| formula | symmetry | case | theory | remark | result | measured |
|---|---|---|---|---|---|---|
| inverse trirutile O6V2W | - | Sn dopant on a vanadium site (Sn_V), 1 of 8 replaced | PBEsol | doubtful: this method may have relaxed the cell to another structure than the given one | density of states within about 0.4 eV of the Fermi energy 0.471 states/eV per atom; spin polarization P close to the Fermi level 33.93 %; total spin moment per cell 6.597 μ_B; maximum local spin moment 1.156 μ_B | - |
| BCuTi | P-3m1, #164 | - | LAK | doubtful: it includes the strain energy of another functional's geometry | formation enthalpy -0.44 eV per atom | - |
| Fe3MnS4 | P-42m, #111 | - | SevenNet-0 (machine-learned potential) | - | V/N 17.3 Å3/atom | - |
| LiTeF6 | Fm-3m | - | optB88-vdW | - | density of states within about 0.2 eV of the Fermi energy 0.451 states/eV per atom | - |
| Ca2IrRhZn | Imm2, #44 | - | r2SCAN | - | Rh spin moment magnitude (with SOC) 0.11 μ_B; Ir spin moment magnitude (with SOC) 0.09 μ_B; spin contribution to the total magnetic moment with SOC 0.19 μB per formula unit | - |
| α-lithium oxide | - | +0.8% isotropic strain within the (110) plane | PBEsol | - | lowest Γ-point phonon frequency excluding acoustic modes (imaginary reported as negative) 423.0 cm^-1; mean high-frequency relative permittivity 2.948; orientationally averaged refractive index in the long-wavelength limit 1.717 | unstrained Li2O (Fm-3m): electronic permittivity = 2.68 (infrared reflectivity), refractive index = 1.64 (at 590 nm) |
| P3Y4 | R-3m, #166 | - | r2SCAN+rVV10 | - | Y–P nearest-neighbor distance 2.73 Å | - |
| Co2IrO6 | P42/mnm, #136 | - | r2SCAN+U | - | magnetic moment per atom 0.00 Bohr magnetons per atom | - |
| calcium pyroniobate | Cmc21, #36 | - | r2SCAN | - | energy separation between the two highest valence bands 0.00 eV | - |
| MgNbZnIn | Pmmm | - | r2SCAN | - | reflectance (λ = 450 nm) 44 %; reflectance (λ = 550 nm) 47 %; reflectance (λ = 633 nm) 49 %; reflectance (λ = 650 nm) 48 % | - |
| F4HKOTe | P21, #4 | - | r2SCAN | signs depend on the cell's orientation | NLO coefficient d23 -0.17 pm/V; NLO coefficient d14 0.16 pm/V; NLO coefficient d22 0.05 pm/V; NLO coefficient d16 0.03 pm/V | - |
| MgAuAs | F-43m | - | r2SCAN | - | unscreened intraband plasma energy 2.82 eV; energy of the lowest-lying plasmon 13.32 eV; percentage of solar radiation absorbed by an opaque slab 61 %; luminous transmittance of a 10 nm thick film 41 %; average interband ε₂ between 800 and 2500 nm 12 | - |
| AgCu3O2 (111) surface | I4132, #214 | - | r2SCAN+U | - | surface IP 5.05 eV | - |
| K3CuTe2 | R-3c | - | r2SCAN+rVV10 | - | average K Bader charge 0.79 e; average Cu Bader charge -0.05 e; average Te Bader charge -1.16 e | - |
| CaHfN2 | I41/amd, #141 | - | r2SCAN+rVV10 | - | V/N 12.8 Å3/atom | - |
| CaF6Rh | R-3, #148 | - | r2SCAN | - | V/N 14.3 Å3/atom | - |
| CuPdTe3 | P21/m, #11 | - | r2SCAN+rVV10 | - | DOS at EF with SOC 0.40 per eV per atom | - |
| Li2Te3Th | C2/m, #12 | - | r2SCAN+rVV10 | - | energy separation between the two highest valence bands 0.08 eV | - |
| CuAgGa2Br8 | C2 | - | PBEsol | - | lowest Γ-point phonon frequency excluding acoustic modes (imaginary reported as negative) 25.82 cm^-1; mean high-frequency relative permittivity 3.840; orientationally averaged refractive index in the long-wavelength limit 1.960 | - |
| Dy3CuGeS7 | P63 | at 600 K | r2SCAN | - | lattice thermal conductivity along the a axis 1.0 W/(m K); b-axis lattice thermal conductivity 1.0 W/(m K); lattice thermal conductivity along [001] 1.1 W/(m K) | - |
| Ni3Sb (001) surface | Pmmn, #59 | spin-restricted | PBEsol | - | electron work function 4.68 eV | - |
| CuAl(10-1) [C2/m]/Y2SiO5(11-1) [C2/c] interface | - | - | r2SCAN+rVV10 | - | shortest distance across the interface 1.83 Å; interfacial dipole shift 2.50 eV | - |
| Ca4P6N12S | I-43m | at 600 K | r2SCAN | - | third- to second-order force ratio F3/F2 in percent at classical thermal displacements 17; percentage contribution of four-phonon processes to the scattering of heat-carrying phonons 27; percentage of lattice thermal conductivity from wave-like tunnelling 35 | - |
| C12H18CdN10O10P2 | P-1, #2 | - | r2SCAN+rVV10 | - | O–H nearest-neighbor distance 0.97 Å; N–H nearest-neighbor distance 1.04 Å; C–H nearest-neighbor distance 1.08 Å; first-neighbor distance r(N–N) 1.32 Å; C–N nearest-neighbor distance 1.34 Å; first-neighbor distance r(C–C) 1.37 Å | - |
| Hg2MgSeTe3Zn | Aem2, #39 | - | HSE06 | - | formation enthalpy -0.60 eV per atom | - |
| CuTcCl6 | C2/m | - | r2SCAN+rVV10 | - | magnetic moment per atom 0.00 Bohr magnetons per atom | - |
| LiO8PbRu2 | C2/m, #12 | - | r2SCAN | - | V/N 15.1 Å3/atom | - |
| Pt2Rh2Ti3 | C2/m, #12 | - | PET-OMat-S (machine-learned potential) | - | formation enthalpy -0.83 eV per atom | - |
| ordered Mg0.6Zn0.4Se | C2/m, #12 | - | r2SCAN | - | volumetric mass density 5.012 g/cm3; average nearest-neighbor distance 2.681 Å; length of lattice vector a 12.69 Å; unit-cell parameter b 3.827 Å; unit cell dimension c 9.375 Å; angle β between the conventional lattice vectors a and c 119.4 ° | - |
| YMn2GeSi | I4mm | - | PBEsol | - | formation enthalpy -0.60 eV per atom | - |
| Be2Cl8CsSb | R-3, #148 | - | r2SCAN shifted to the HSE06 gap + spin-orbit coupling | - | n(0) 1.92; high-frequency dielectric constant 3.69; index of refraction at 589 nm 1.99; optical anisotropy Δn in the long-wavelength limit 0.015; 589 nm birefringence 0.018; Vd 17 | - |
| GeSc6Se5 | C2/m, #12 | - | r2SCAN | - | shear elastic modulus 50.3 GPa; tensile modulus 126 GPa; Poisson's ratio (μ) 0.25; volumetric mass density 4.96 g/cm3; bulk modulus (K) 83.6 GPa; elastic anisotropy index Aᵁ 0.72 | - |